Ta2Ru3In (P4/mmm) by DFT-r2SCAN -> volume 16.0 Å^3/atom
MgZn4Ga2 (P-1) by DFT-r2SCAN -> volume 16.4 Å^3/atom
actinium bromide (R-3c) by DFT-r2SCAN -> volume 41.0 Å^3/atom; vs lab value: AcBr3 (P63/m): volume = 33.06 Å³/atom (diffraction)
hcp aluminum (P63/mmc), +1.6% uniaxial strain along [0001] by SevenNet-0 (machine-learned potential) -> volume 16.5 Å^3/atom; vs lab value: unstrained Al (Fm-3m): volume = 16.41 Å³/atom (diffraction)
Hf3BN2 (Immm), -2.25% biaxial strain in the (001) plane by TM -> volume 11.8 Å^3/atom
Sr6Gd12Al12O41 (Cm) by DFT-r2SCAN -> volume 11.4 Å^3/atom
MgTaN2 (R-3m) by PET-MAD-S 1.6 (machine-learned potential) -> volume 10.4 Å^3/atom
zirconium disulfide (I4/m) by r2SCAN+rVV10 -> volume 26.8 Å^3/atom
C8H12FN7O3 (P-1) by r2SCAN+rVV10 -> volume 8.6 Å^3/atom
Au4ZrO4 (P1) by DFT-r2SCAN -> volume 14.4 Å^3/atom
SnSi5 (P3m1) by optB88-vdW -> volume 22.8 Å^3/atom
FrLi2Bi (Pmmn) by r2SCAN+rVV10 -> volume 33.8 Å^3/atom